Measured properties

[measured] PbMoO4 (wulfenite, I41/a, 24 atoms per cell): volume of the unit cell = 357.1 Å³, or 14.88 Å³ per atom
[measured] ThTeSO7 (P21/c, 40 atoms per cell, 293 K, diffraction): volume of the unit cell = 579.4 Å³, or 14.48 Å³ per atom
[measured] C4H3ON2Br (P21/c, Z = 4, 173 K, diffraction): volume of the unit cell = 522.5 Å³, or 11.87 Å³ per atom
[measured] AlN (zincblende, F-43m, Z = 4, metastable polytype): volume of the unit cell = 84.03 Å³, or 10.50 Å³ per atom
[measured] V2NiO6 (P-1, Z = 3, diffraction): volume of the unit cell = 293.8 Å³, or 10.88 Å³ per atom
[measured] Li2Ti6O13 (C2/m, Z = 2, diffraction): volume of the unit cell = 517.3 Å³, or 12.32 Å³ per atom
[measured] ZnS (P3m1, 40 atoms per cell, diffraction): volume of the unit cell = 791.1 Å³, or 19.78 Å³ per atom
[measured] C3H7O5N (P-1, Z = 2, 93 K, diffraction): volume of the unit cell = 271.9 Å³, or 8.50 Å³ per atom
[measured] Ce8Sb2S15 (I41cd, Z = 8, 293 K, diffraction): volume of the unit cell = 4935 Å³, or 24.67 Å³ per atom
[measured] Ce8Sb2S15 (tetragonal, I41cd, 200 atoms per cell): volume of the unit cell = 4826 Å³, or 24.13 Å³ per atom
[measured] UCu5 (AuBe5 type, F-43m, Z = 4): volume of the unit cell = 346.1 Å³, or 14.42 Å³ per atom
[measured] RbFeF4 (phase II, P4/mbm, 12 atoms per cell, 440 K, diffraction): volume of the unit cell = 185.7 Å³, or 15.48 Å³ per atom
[measured] CaCO3 (R-3c, hexagonal axes, 30 atoms per cell, diffraction): volume of the unit cell = 367.4 Å³, or 12.25 Å³ per atom
[measured] Rb3NiF7 (P4/mbm, Z = 2, diffraction): volume of the unit cell = 372.8 Å³, or 16.94 Å³ per atom
[measured] Ca3Mn2O7 (Cmc21, Z = 4, 298 K, diffraction): volume of the unit cell = 532.8 Å³, or 11.10 Å³ per atom
[measured] MnAgI4O12 (P-1, 36 atoms per cell, 293 K, diffraction): volume of the unit cell = 535.3 Å³, or 14.87 Å³ per atom